formula & symmetry & case & observed & method & volume [Å3/atom] \\
\hline
SrMg5Sn2 & Immm & - & - & r²SCAN & 26 \\
trigonal Pb2SnSe2Te & P-3m1, trigonal & +4.5% biaxial strain in the (10-10) plane & - & PBEsol & 31 \\
rhombohedral WMoN2 & R-3m, rhombohedral & - & - & r²SCAN & 10 \\
CaSeO3 & Pnma & - & - & r²SCAN & 14 \\
orthorhombic ZnInAsTe & Pmm2, orthorhombic & - & - & HSE06 & 29 \\
tetragonal Fe14ZnSi & P4/mmm, tetragonal & - & - & r²SCAN & 12 \\
Li3Ba2NbN4 & Cc & - & - & HSE06 & 16 \\
orthorhombic LuFeO3 & Pnma & - & volume 10.94 Å³/atom (diffraction) & optB86b-vdW & 11 \\
trigonal SrAgMnCl6 & P-31c, trigonal & - & - & r²SCAN+U+rVV10 & 25 \\
tetragonal LiLa2CuO2Te2 & P-4m2, tetragonal & - & - & r²SCAN & 21 \\
tetragonal Cs2AlH5 & P4/mmm, tetragonal & - & - & SCAN & 20 \\
triclinic TaP2 & P-1, triclinic & - & - & HISS & 16 \\
tetragonal Al3N2As & I-4m2, tetragonal & +1.5% biaxial strain in the (001) plane & - & PBEsol & 14 \\
monoclinic Mn2(SO4)3 & P21/c, monoclinic & - & - & r²SCAN+U & 12 \\
L12 ZrRh3 & Pm-3m & +1.2% biaxial strain in the (111) plane & unstrained ZrRh3 (Pm-3m): volume 14.68 Å³/atom (diffraction) & HSE06 & 15 \\
triclinic BaGaB4O8(OH)·H2O & P-1, triclinic & - & volume 10.79 Å³/atom (296 K, diffraction) & r²SCAN & 11 \\